DFT results

FePd6Cu2 in C2/m; r²SCAN; energy of formation -0.1 eV per atom
PdSnSe4 in C2/m, holes; r²SCAN + SOC (remark: The undoped crystal's own electrons and holes change the coefficient by 10 μV/K or more up to 10¹⁹ per cm³ at 300 K, up to 10¹⁹ at 600 K and up to 10²⁰ at 900 K, and the second set's often at heavier doping and lower temperature too. Those values, of which some even have their sign reversed, hang on the gap, and on giving electrons and holes the same relaxation time. r2SCAN usually makes a gap too narrow. HSE06 gives these bands a gap of 0.32 eV); highest power factor over relaxation time (with a coefficient of at least 100 microvolt per K, 600 K) 7.2 ×10¹⁰ W/(m K² s); highest power factor over relaxation time (with a coefficient of at least 100 microvolt per K, 900 K) 12 ×10¹⁰ W/(m K² s)
KCu3S2 in C2/m; r²SCAN; volume 18 Å³ per atom [observed: volume 18.23 Å³/atom (diffraction)]
SnAg2Mg2 in No. 127; r²SCAN; volume 20 Å³ per atom